{"compound": "LaFClI", "space_group": "R3m, no. 160", "method": "DFT-PBEsol", "calculated band gap [eV]": 2.73}
{"compound": "Ni2ZrTe3", "space_group": "C2/m", "method": "DFT (r2SCAN)", "magnetic moment [μB/atom]": 0.00}
{"compound": "orthorhombic GeS", "space_group": "Pnma, no. 62", "method": "DFT-PBEsol", "volume [Å³/atom]": 19.6, "measured": "volume = 20.48 Å³/atom (diffraction)"}
{"compound": "SrRuO3", "space_group": "P63mc, no. 186", "method": "DFT (r2SCAN)", "remark": "has imaginary modes; without LO-TO splitting", "highest zone-center phonon [cm-1]": 698}
{"compound": "MgAl2Te3Se", "space_group": "P1, no. 1", "method": "hybrid DFT (HSE06)", "calculated band gap [eV]": 2.94}
{"compound": "melt-quenched amorphous FeCrB (atomic ratio Fe:Cr:B = 50:35:15)", "method": "DFT (r2SCAN)", "remark": "a learned potential made the glass", "density [g/cm³]": 6.995, "mean coordination": 12.412, "mean bond length [Å]": 2.539, "formation energy [eV/atom]": 0.217}
{"compound": "Ti4Pt4Ge3Si", "space_group": "R3m, no. 160", "system": "point defect Ag_{Pt} (site 4 of 4), 1 in 12", "method": "DFT-PBEsol", "calculated widest gap near the Fermi level [eV]": 0.847, "calculated gap between filled and empty levels [eV]": 0.000}
{"compound": "Au3NbTe2Se2", "space_group": "Cmm2, no. 35", "system": "hole-type charge carriers", "method": "r2SCAN+SOC", "remark": "The undoped crystal's own electrons and holes change the coefficient by 10 μV/K or more up to 10¹⁸ per cm³ at 900 K, and the second set's often at heavier doping and lower temperature too. Those values hang on the gap, and on giving electrons and holes the same relaxation time. r2SCAN usually makes a gap too narrow. HSE06 gives these bands a gap of 1.46 eV", "highest power factor over relaxation time (with a coefficient of at least 100 microvolt per K, 300 K) [×10¹⁰ W/(m K² s)]": 2.4, "highest power factor over relaxation time (with a coefficient of at least 100 microvolt per K, 600 K) [×10¹⁰ W/(m K² s)]": 25}
{"compound": "Sc5Ru6Sn", "space_group": "Cmmm, no. 65", "method": "DFT (r2SCAN)", "bulk modulus [GPa]": 161}
{"compound": "CaY2O4", "space_group": "Fd-3m, no. 227", "system": "at 300 K", "method": "DFT (r2SCAN)", "frequency below which heat is carried (50%) [cm-1]": 60, "frequency below which heat is carried (90%) [cm-1]": 146}
{"compound": "Rb2ReCl4F2", "space_group": "C2/m, no. 12", "method": "r2SCAN+rVV10", "sizes of spin moments (with spin-orbit coupling, Re) [μB]": 1.34}
{"compound": "CsScMo2O8", "space_group": "P-3m1, no. 164", "method": "hybrid DFT (HSE06)", "calculated band gap [eV]": 5.21}
{"compound": "Nb8Ni2PdSb4", "space_group": "I-42m, no. 121", "method": "DFT (r2SCAN)", "volume [Å³/atom]": 18.1}
{"compound": "CaCo2SbN", "space_group": "Cmcm", "method": "DFT (r2SCAN)", "largest spin moment within a sphere [μB]": 1.08, "best other order less best altermagnet [meV per magnetic atom]": -62}
{"compound": "Ca3N2", "space_group": "Ia-3, no. 206", "method": "DFT (r2SCAN)", "bulk modulus [GPa]": 73}
{"compound": "LiBiW2O8", "space_group": "P2/c", "method": "DFT (r2SCAN)", "mean Bader basin volume (Li) [Å³]": 3.4, "mean Bader basin volume (Bi) [Å³]": 17.2, "mean Bader basin volume (W) [Å³]": 9.1, "mean Bader basin volume (O) [Å³]": 14.2}
{"compound": "Al2S3", "space_group": "Cm, no. 8", "method": "DFT (r2SCAN)", "volume [Å³/atom]": 24.0}
{"compound": "Zr2NiGa3", "space_group": "R-3m, no. 166", "method": "PET-OMat-S (machine-learned potential)", "shear modulus (Hill average) [GPa]": 74.25, "Young's modulus (Hill average) [GPa]": 185.0, "elastic constant C11 [GPa]": 211.4, "elastic constant C12 [GPa]": 68.29, "elastic constant C13 [GPa]": 73.84, "elastic constant C33 [GPa]": 238.8}
{"compound": "Li3NpPu2Te6", "space_group": "C2/m", "method": "r2SCAN+rVV10 shifted to the HSE06 gap", "calculated onset above band gap [eV]": 0.74, "onset of direct absorption at 10 per μm [eV]": 1.94, "direct absorption at 589 nm [per μm]": 17, "efficiency of an ideal solar cell 0.5 μm thick by direct absorption [%]": 14.7}
{"compound": "Sc4HfZr3N8", "space_group": "R-3m, no. 166", "method": "DFT (r2SCAN)", "mean Bader charge (Sc) [e]": 1.79, "mean Bader charge (Hf) [e]": 2.17, "mean Bader charge (Zr) [e]": 2.08, "mean Bader charge (N) [e]": -1.95}
{"compound": "NaAcCu2Sb2", "space_group": "P-3m1, no. 164", "method": "r2SCAN+rVV10", "formation energy [eV/atom]": -0.62}
{"compound": "MgZn2As2", "space_group": "P-3m1", "system": "temperature: 300, bands: hse06, carriers: electrons, doping: 19", "method": "AMSET without the carriers' screening of phonons (r2SCAN's bands fitted to HSE06's, with spin-orbit coupling)", "Seebeck coefficient with 10¹⁹ electrons per cm³ at 300 K by AMSET [μV/K]": -221, "peak power factor with electrons at 300 K by AMSET [μW/(cm K²)]": 22.2, "peak power factor with electrons at 300 K by AMSET along the best axis [μW/(cm K²)]": 23.3, "ratio of the best axis's peak power factor with electrons at 300 K by AMSET to the worst axis's at that doping": 1.1, "peak figure of merit with electrons at 300 K for an assumed lattice": 0.46}
{"compound": "TiVAl", "space_group": "P63/mmc, no. 194", "method": "DFT (r2SCAN)", "volume [Å³/atom]": 15.6}
{"compound": "YC2 on a c-BN(110) substrate", "method": "DFT (r2SCAN)", "interface energy [J/m²]": 2.41}
{"compound": "TiMnAs2", "space_group": "P-3m1, no. 164", "method": "r2SCAN+SOC", "magnetic anisotropy constant [MJ/m³]": -0.54, "magnetic anisotropy energy [meV per magnetic atom]": -0.24, "spin magnetisation [T]": 0.70}
{"compound": "C10H17O2PS", "space_group": "C2, no. 5", "method": "r2SCAN+rVV10", "formation energy [eV/atom]": -0.25}
{"compound": "GdAuSe2", "space_group": "P-421m, no. 113", "method": "DFT (r2SCAN)", "calculated band gap [eV]": 0.62}
{"compound": "Be2Si2As3P", "space_group": "C2, no. 5", "method": "DFT (r2SCAN)", "remark": "signs depend on the cell's orientation", "piezoelectric stress coefficient (e14) [C/m²]": 0.09, "piezoelectric stress coefficient (e16) [C/m²]": -0.15, "piezoelectric stress coefficient (e21) [C/m²]": -0.17, "piezoelectric stress coefficient (e22) [C/m²]": -0.03, "piezoelectric stress coefficient (e23) [C/m²]": 0.11, "piezoelectric stress coefficient (e25) [C/m²]": 0.12}
{"compound": "Fm-3m MgSe(100) deposited on Pnma AlO2H(100)", "method": "r2SCAN+rVV10 with HSE06 band edges", "valence offset (film less substrate) [eV]": 2.70, "conduction offset (film less substrate) [eV]": -2.61}
{"compound": "SrMg2O3", "space_group": "Immm, no. 71", "method": "DFT-PBEsol", "volume [Å³/atom]": 12.2}
{"compound": "Hf5TaAs3", "space_group": "Pnnm", "method": "DFT (r2SCAN)", "shear modulus [GPa]": 77.7, "Young's modulus [GPa]": 199}
{"compound": "Hg5AuCu2", "space_group": "I4/mmm, no. 139", "method": "DFT-PBEsol", "formation energy [eV/atom]": 0.16}